crystal & symmetry & theory & atomic volume [Å^3/atom] & measured \\
\hline
Co3TeO6 & C2/c, no. 15 & r2SCAN+U & 11.3 & volume 11.28 Å³/atom (292 K, diffraction) \\
RbCuCl3 & C2/c & r2SCAN+U & 25.9 & RbCuCl3 (Pbcn): volume 25.63 Å³/atom (diffraction) \\